[r2SCAN+rVV10] MgZnAs₂ in Pca2₁, no. 29: bulk modulus = 62 GPa
[r2SCAN meta-GGA] FeNi₃ in P6₃/mmc, no. 194: bulk modulus = 212 GPa
[r2SCAN meta-GGA] Ba₂CaV₂O₈ in R-3m, no. 166: bulk modulus = 84 GPa
[r2SCAN+rVV10] C₂H₂AgClN₂S₂ in P2₁2₁2₁, no. 19: bulk modulus = 21 GPa
[r2SCAN+rVV10] LaMgSnBi in Pmmm, no. 47: bulk modulus = 54 GPa
[r2SCAN meta-GGA] PdCu₂Au in I4/mmm, no. 139: bulk modulus = 167 GPa
[r2SCAN meta-GGA] Ag₂Mg₂F₇ in Fd-3m, no. 227: bulk modulus = 97 GPa
[r2SCAN meta-GGA] V₃Si (trivanadium silicide) in P4₂/n, no. 86: bulk modulus = 194 GPa; vs experimental value: V3Si (Pm-3n): bulk modulus = 176 GPa (300 K)
[r2SCAN meta-GGA] HoPdZn in P-62m, no. 189: bulk modulus = 100 GPa
[r2SCAN meta-GGA] LiSiSe₂ in P-1, no. 2: bulk modulus = 24 GPa
[r2SCAN+U] Na3Fe2(PO4)3 in C2/c: bulk modulus = 107 GPa
[GGA-PBEsol] La₂Sc₂Si₂O in I4/mmm, no. 139: bulk modulus = 86 GPa
[r2SCAN meta-GGA] Ta₆SiC₃ in P2₁/m, no. 11: bulk modulus = 265 GPa
[PET-OMAD-S (machine-learned potential)] Sr₃Ga₄ in Immm, no. 71: bulk modulus = 32 GPa
[r2SCAN meta-GGA] Ti2Co2Sn in R-3m: bulk modulus = 137 GPa
[PET-OMAD-S (machine-learned potential)] Ga₄AlN₄As in R3m, no. 160: bulk modulus = 140 GPa